Calculated properties

[PBEsol, harmonic, at constant volume] AlB₂ [P6/mmm]: constant-volume heat capacity at 298 K (PBEsol, harmonic approximation) = 47.7 J/(mol K); vs lab value: heat capacity = 43.64 J/(mol K) (298.15 K)
[PET-OMAD-S (machine-learned potential)] rock-salt PbSe [Fm-3m]: mean linear expansion coefficient α at 300 K = 21.85 ppm/K, mode-averaged Grüneisen parameter at T = 300 K = 2.177, Cp (300 K) = 51.32 J/(mol K), absolute entropy at 298.15 K = 105.00 J/(mol K); vs lab value: linear thermal expansion coefficient = 19.4 10⁻⁶/K (295 K), Grüneisen parameter = 2 (powder, 298 K, thermodynamic), heat capacity = 50.2 J/(mol K) (298.15 K, evaluated compilation), standard entropy = 24.48 cal/(mol K) (clausthalite, 298.15 K)
[PET-OMat, harmonic, on a structure that the potential relaxed and DFT didn't] LaCoO3 [P-1]: upper-to-lower edge frequency ratio of the lowest phonon band gap (machine-learning potential, 1 if no gap) = 1, MLIP zero-point energy E_ZPE = 50.4 meV/atom, harmonic lattice entropy at 298 K from ML force field phonons = 119.5 J/(mol K)
[PBEsol] B2 MgSc [Pm-3m]: mean linear expansion coefficient α at 300 K = 14.21 ppm/K, mode-averaged Grüneisen parameter at T = 300 K = 1.256, Cp (300 K) = 49.00 J/(mol K), absolute entropy at 298.15 K = 64.12 J/(mol K)
[a learned potential, harmonic, at constant volume, on a structure that the potential relaxed and DFT didn't] Cs₂K₂AuBi [Cmcm], element: Cs: constant-volume heat capacity C_V at 298 K (MLIP, harmonic approximation) = 148.2 J/(mol K)
[PBEsol, quasi-harmonic to first order, at constant pressure] Gd₂Ir₅Be₂Sn [P4/mbm]: isobaric heat capacity C_p at 300 K (PBEsol) = 231 J/(mol K)
[a learned potential, harmonic, on a structure that the potential relaxed and DFT didn't] PdPtGe₂Se₂ [P2₁]: highest Γ-point phonon frequency without LO-TO splitting (machine-learning potential) = 267 cm⁻¹, minimum phonon frequency over cell-doubling q-points with a machine-learned interatomic potential (negative values denote imaginary frequencies) = 61 cm⁻¹, maximum phonon frequency (machine-learning potential) = 278 cm⁻¹, average phonon frequency from a machine-learning interatomic potential = 184 cm⁻¹, MLIP zero-point energy E_ZPE = 34.2 meV/atom, harmonic lattice entropy at 298 K from ML force field phonons = 183.6 J/(mol K)
[PET-MAD, quasi-harmonic to first order, at constant pressure, on a structure that the potential relaxed and DFT didn't] PaRhPb [F4̄3m]: constant-pressure heat capacity at 300 K from a machine-learning potential = 75.0 J/(mol K)
[PBEsol] rock-salt CsCl [Fm-3m]: mean linear expansion coefficient α at 300 K = 36.60 ppm/K, mode-averaged Grüneisen parameter at T = 300 K = 1.632, Cp (300 K) = 51.86 J/(mol K), absolute entropy at 298.15 K = 104.82 J/(mol K); vs lab value: CsCl (CsCl type, Pm-3m): Grüneisen parameter = 2.06 (270 K, thermal expansion), standard entropy = 100 J/(mol K) (298 K); CsCl (bcc, Pm-3m): heat capacity = 52.5 J/(mol K) (298 K); CsCl (cubic, Pm-3m): linear thermal expansion coefficient = 45 10⁻⁶/K
[PBEsol, quasi-harmonic to first order, at constant pressure] PaRe₂ [I4₁/amd]: isobaric heat capacity C_p at 300 K (PBEsol) = 75.6 J/(mol K)
[PBEsol, harmonic] BiTh₂N₂ [I4/mmm], element: Bi: edge ratio ν_high/ν_low of the lowest-frequency vibrational band gap calculated with PBEsol (1 if no gap opens) = 1.78, E_ZPE from PBEsol phonons = 45.8 meV/atom, harmonic lattice entropy at 298 K from PBEsol phonons = 165.5 J/(mol K), constant-volume heat capacity at 298 K (PBEsol, harmonic approximation) = 106.0 J/(mol K), phonon band centre of the Bi sublattice (DFT-PBEsol) = 52 cm⁻¹, one-dimensional root mean square displacement of bismuth atoms at 298 K (PBEsol) = 0.147 Å
[r2SCAN, quasi-harmonic to first order, at constant pressure, with the electrons' part, if any] TmRh₄B₄ [P4₂/nmc]: r2SCAN-calculated heat capacity Cp at 300 K = 190.8 J/(mol K)
[PBE] C [Fd3̄m]: mean linear expansion coefficient α at 300 K = 1.100 ppm/K, mode-averaged Grüneisen parameter at T = 300 K = 0.770, Cp (300 K) = 6.411 J/(mol K), absolute entropy at 298.15 K = 2.437 J/(mol K); vs lab value: linear thermal expansion coefficient = 1 10⁻⁶/K (diamond, 300 K, type IIa), Grüneisen parameter = 1.1 (diamond, derived from expansion, compressibility and heat capacity), heat capacity = 6.25 J/(mol K) (diamond, 273 to 373 K), standard entropy = 0.58 cal/(mol K) (diamond, 298 K, third-law, heat capacities fitted to a universal curve, heat capacity integration)
[r2SCAN, harmonic] KSr3PaO6 [R-3c], element: Sr: upper-to-lower edge frequency ratio of the lowest phonon band gap (r2SCAN, 1 if no gap) = 1.11, zero-point energy (r2SCAN) = 45.4 meV/atom, r2SCAN vibrational entropy at 298 K = 301 J/(mol K), average vibrational frequency of Sr (r2SCAN) = 127 cm⁻¹, average force constant of the Sr atoms from the r2SCAN meta-GGA = 99 N/m, r2SCAN rms vibrational amplitude of Sr per Cartesian direction at 0 K = 0.042 Å
[r2SCAN, quasi-harmonic to first order, at constant pressure, with the electrons' part, if any] LuBi₂O₄I [P4/mmm]: r2SCAN-calculated heat capacity Cp at 300 K = 176.0 J/(mol K)
[PBEsol] rock-salt ZnO: mean linear expansion coefficient α at 300 K = 13.81 ppm/K, mode-averaged Grüneisen parameter at T = 300 K = 2.121, Cp (300 K) = 44.24 J/(mol K), absolute entropy at 298.15 K = 48.28 J/(mol K); vs lab value: ZnO (Fm-3m): linear thermal expansion coefficient = 15.9 10⁻⁶/K (nanostructure, 298 K, X-ray powder diffraction); ZnO (P63mc): Grüneisen parameter = 0.81, standard entropy = 10.4 cal/(mol K) (298 K, heat capacity integration); ZnO (wurtzite, P63mc): heat capacity = 40.2 J/(mol K) (298 K)
[PET-OMAD-S (machine-learned potential)] Cs₂AgSbCl₆ double perovskite: min. optical phonon freq. at Γ (imag. as negative) = 20.93 cm⁻¹, mean linear expansion coefficient α at 300 K = 27.86 ppm/K, mode-averaged Grüneisen parameter at T = 300 K = 1.810, Cp (300 K) = 254.4 J/(mol K), absolute entropy at 298.15 K = 501.2 J/(mol K)
[a learned potential, harmonic, on a structure that the potential relaxed and DFT didn't] CaCu4Sn2 [I4/mcm], element: Ca: upper-to-lower edge frequency ratio of the lowest phonon band gap (machine-learning potential, 1 if no gap) = 1, MLIP zero-point energy E_ZPE = 25.4 meV/atom, harmonic lattice entropy at 298 K from ML force field phonons = 266.0 J/(mol K), average vibrational frequency of Ca from a machine-learning potential = 143 cm⁻¹, one-dimensional root-mean-square displacement of calcium at 298 K (MLIP) = 0.114 Å
[r2SCAN, quasi-harmonic to first order, at constant pressure] AlRuReO₆ [P4₂nm]: r2SCAN-calculated heat capacity Cp at 300 K = 155.7 J/(mol K)
[PET-OMAD-S (machine-learned potential)] Heusler TiCu₂Al: min. optical phonon freq. at Γ (imag. as negative) = 132.2 cm⁻¹, mean linear expansion coefficient α at 300 K = 13.83 ppm/K, mode-averaged Grüneisen parameter at T = 300 K = 1.884, Cp (300 K) = 94.40 J/(mol K), absolute entropy at 298.15 K = 124.28 J/(mol K)
[PBEsol, harmonic, at constant volume] AgBiTe₂ [Fd3̄m], element: Ag: constant-volume heat capacity at 298 K (PBEsol, harmonic approximation) = 98.4 J/(mol K)
[self-consistent phonons (a learned potential corrected by PBEsol, on DFT's structure as the potential relaxed it when warm)] Ba₃O₂Te [I4/mmm], temperature: 1200: SCPH phonon entropy at 1200 K using a machine-learned potential corrected to PBEsol = 447.0 J/(mol K)
[a learned potential, harmonic, on a structure that the potential relaxed and DFT didn't] V₇O₁₅ [P1]: upper-to-lower edge frequency ratio of the lowest phonon band gap (machine-learning potential, 1 if no gap) = 1.08, MLIP zero-point energy E_ZPE = 75.8 meV/atom, harmonic lattice entropy at 298 K from ML force field phonons = 407 J/(mol K)
[LDA] antifluorite Li₂S [Fm3̄m]: mean linear expansion coefficient α at 300 K = 20.25 ppm/K, mode-averaged Grüneisen parameter at T = 300 K = 1.187, Cp (300 K) = 62.82 J/(mol K), absolute entropy at 298.15 K = 56.67 J/(mol K); vs lab value: standard entropy = 15 cal/(mol K) (298 K)
[PBEsol] BN [F-43m], at 20 GPa: mean linear expansion coefficient α at 300 K = 1.210 ppm/K, mode-averaged Grüneisen parameter at T = 300 K = 0.749, Cp (300 K) = 14.990 J/(mol K), absolute entropy at 298.15 K = 6.146 J/(mol K); vs lab value: BN (cubic (zincblende), F-43m) at ambient pressure: heat capacity = 15.97 J/(mol K) (300 K); BN (phase not stated) at ambient pressure: standard entropy = 14.8 J/(mol K) (298 K); BN (zinc blende, F-43m) at ambient pressure: linear thermal expansion coefficient = 1.2 10⁻⁶/K (300 K)
[PBEsol] Nb [Im3̄m]: mean linear expansion coefficient α at 300 K = 7.007 ppm/K, mode-averaged Grüneisen parameter at T = 300 K = 1.638, Cp (300 K) = 25.05 J/(mol K), absolute entropy at 298.15 K = 35.42 J/(mol K); vs lab value: linear thermal expansion coefficient = 7.5 10⁻⁶/K (A2, 293 to 573 K), Grüneisen parameter = 1.6 (298 K), heat capacity = 25.1 J/(mol K) (300 K), standard entropy = 36 J/(mol K) (cubic, 298 K)
[PBEsol] Hf₂TaC₂N [P3̄m1]: min. optical phonon freq. at Γ (imag. as negative) = 108.6 cm⁻¹, mean linear expansion coefficient α at 300 K = 5.290 ppm/K, CTE perpendicular to c at 300 K = 4.805 ppm/K, linear thermal expansion coefficient parallel to the c axis at 300 K = 6.260 ppm/K, mode-averaged Grüneisen parameter at T = 300 K = 1.698, Cp (300 K) = 114.72 J/(mol K)
[PET-OMAD, quasi-harmonic to first order, at constant pressure (on a structure that the potential relaxed and DFT didn't)] HfO [P6̄2m]: constant-pressure heat capacity at 300 K from a machine-learning potential = 41.8 J/(mol K)
[PBEsol+DMFT at 600 K with a fixed double counting, paramagnetic] tetragonal Mn₂B, double counting: fixed, kelvin: 600: DMFT bandgap E_g in the PM phase = 0.0 eV, mass renormalisation factor within DMFT = 1.8, γ_DMFT per f.u. = 10.4 mJ/(mol K²), largest long-time local moment (z component, paramagnetic DMFT) = 0.6 μB, maximum DMFT instantaneous local moment √⟨m_z²⟩ = 2.10 μB; vs lab value: Mn2B (phase not stated): band gap = 0 eV (a metal, no gap), Sommerfeld coefficient = 13.761 mJ/(mol K²)
[r2SCAN+U, harmonic, at constant volume] PbV₂O₇ [R3̄]: harmonic lattice specific heat at T = 298 K at the r²SCAN+U level = 184 J/(mol K)
[PBEsol, quasi-harmonic to first order, at constant pressure] ZnAl3Sb4 [P-43m]: isobaric heat capacity C_p at 300 K (PBEsol) = 188.8 J/(mol K)
[PET-OMAD-S (machine-learned potential)] defect chalcopyrite ZnAl₂Se₄: min. optical phonon freq. at Γ (imag. as negative) = 79.40 cm⁻¹, mean linear expansion coefficient α at 300 K = 9.440 ppm/K, mode-averaged Grüneisen parameter at T = 300 K = 0.724, Cp (300 K) = 160.79 J/(mol K), absolute entropy at 298.15 K = 230.72 J/(mol K)